First-principles data

* MgPd4Au4 (space group I4/mmm, tetragonal), spin polarization neglected: r2SCAN average volume per atom 16.1 A^3/atom
* La2Cu2O5 (space group P-1, triclinic): r2SCAN average volume per atom 12.9 A^3/atom [experimental value: La2Cu2O5 (Pbam): volume = 12.53 Å³/atom (diffraction)]
* α-Al2O3 (space group R-3c), Zn on Al's site next to a vacancy of Al: HSE06 (remark: Zn_Al–v_Al(+2) can rearrange into a lower defect; Zn_Al–v_Al can rearrange into a lower defect; shallow levels aren't counted) highest stable charge state q_max 2 e
* LiAsF6 (space group R-3, rhombohedral): r2SCAN ε_∞ 1.99, ionic dielectric constant ε_ion 3.07, index of refraction (n) 1.41, birefringence Δn 0.000, below-gap reflectance 0.029, electronic polarizability 5.47 Å³ per formula unit